rhombohedral Cd<sub>7</sub>HgSeTe<sub>7</sub> (R3m) by Stillinger-Weber (force field) (remark: without LO-TO splitting) => highest phonon wavenumber at q = 0 (without LO–TO splitting) 232 cm-1
tetragonal CdMg<sub>4</sub>O<sub>5</sub> (I-4m2), +6.75% shear strain between [001] and [100] by r²SCAN+D4 => orientationally averaged electronic relative permittivity ε<sub>r</sub>,∞ 3.265, isotropically averaged refractive index n(λ → ∞) 1.807
tetragonal Ca<sub>4</sub>BiAsO (I4mm), CB electrons by HSE06 + spin-orbit coupling => thermoelectric power at 600 K and a carrier density of 1e+18 cm⁻³ -456 μV/K, thermoelectric power at 600 K and a carrier density of 1e+19 cm⁻³ -264 μV/K, thermoelectric power at 600 K and a carrier density of 1e+20 cm⁻³ -115 μV/K
orthorhombic CaCdCu<sub>4</sub>O<sub>6</sub> (Pmm2), +1.5% biaxial strain in the (100) plane by DFT-r2SCAN => minimum optical phonon frequency ω<sub>min</sub> at the Γ point (imaginary modes negative) 74.35 cm-1
Rb3K2IrO6 (C2/m) by DFT-r2SCAN => number of 4p electrons per rubidium atom in filled states 5.9, rubidium 4p band centre (filled states only, Fermi level at zero) -11.01 eV, number of 3p electrons per potassium atom in filled states 5.9, potassium 3p band centre (filled states only, Fermi level at zero) -12.91 eV, number of 5d electrons per iridium atom in filled states 5.9, iridium 5d band centre (filled states only, Fermi level at zero) -5.55 eV
orthorhombic Ba<sub>2</sub>Sr<sub>6</sub>MnTi<sub>7</sub>O<sub>24</sub> (Cmm2) by r²SCAN+U => K<sub>0</sub> 163 GPa
KTi2Cl6 (C2/m) by r²SCAN+U+rVV10 => elastic shear modulus 10.3 GPa, E 26.8 GPa, Poisson's ratio σ 0.31, mass per unit volume 2.38 g/cm³, bulk modulus (K) 21.2 GPa, universal anisotropy 1.4
Nb (Im-3m), -1.5% uniaxial strain along [001] by DFT-r2SCAN => density of states within about 0.2 eV of the Fermi energy 1.470 states/eV per atom, mean carrier speed at the Fermi energy 5.748 10⁵ m/s, orientationally averaged unscreened plasma frequency 9.288 eV, unscreened plasma energy in the basal plane 9.232 eV, intraband plasma energy for polarisation parallel to the c axis 9.398 eV, orientationally averaged ρλ figure of merit 3.963 10⁻¹⁶ Ω m² [expt.: unstrained Nb (Im-3m): plasma energy 7.91 eV (from infrared Drude fit, optical), product of resistivity and mean free path 3.7 10⁻¹⁶ Ω m² (the empirical constant of Goodman and Kuhn)]
Ca2PdGe2 (C2/m) by DFT-r2SCAN => volume-normalised absorption cross-section of a small spherical particle in water over 400–700 nm 16 μm²/μm³, volume-normalised absorption cross-section of a small spherical particle in water over 700–1350 nm 9.6 μm²/μm³
Li4AuCu3 (Pmm2) by DFT-r2SCAN => theoretical energy band gap 0.0 eV
CsK2PdO2 (Pnnm) by r²SCAN+rVV10 => electron DOS mass m<sub>de</sub> 9.5 m₀, N<sub>c</sub> at 300 K 7.3e+20 cm^-3, energy distance to the next-lowest conduction band with the same spin orientation 0.00 eV, hole effective mass 11 m₀, density-of-states mass m<sub>d</sub>* for holes 13 m₀, hole effective density of states (Nv) at 300 K 1.1e+21 cm^-3
La2GaTe (P4/mmm) by r²SCAN+rVV10 => nearest-neighbour La–Ga distance 3.18 angstrom, nearest-neighbour La–Te distance 3.18 angstrom
orthorhombic BaSbO(BO<sub>3</sub>) (Pnma), Te<sub>Sb</sub> center by r²SCAN with HSE06 band edges => transition level ε(+1/-1) measured from the VBM 2.76 eV, transition level ε(+1/-1) measured down from the CBM 2.07 eV, transition level ε(-1/-3) measured from the VBM 2.94 eV, transition level ε(-1/-3) measured down from the CBM 1.90 eV
(111)-oriented cubic BaIrP surface (P2<sub>1</sub>3), top layer a half-occupied layer of Ba, then Ir and, on the other side, top layer a half-occupied layer of Ba, then P by DFT-r2SCAN => γ<sub>avg</sub> 1.05 J/m², mean direction-averaged surface stress (tensile positive) 0.4 N/m
monoclinic Mg<sub>8</sub>InGa<sub>2</sub> (C2/m) by DFT-r2SCAN => E<sub>form</sub> -0.1 eV/atom
Sn3PoS8 (R-3m) by r²SCAN+rVV10 => electron DOS mass m<sub>de</sub> 0.73 m₀, N<sub>c</sub> at 300 K 1.6e+19 cm^-3, energy difference between the first and second conduction bands 0.00 eV, hole effective mass 0.96 m₀, density-of-states mass m<sub>d</sub>* for holes 3.9 m₀, hole effective density of states (Nv) at 300 K 2e+20 cm^-3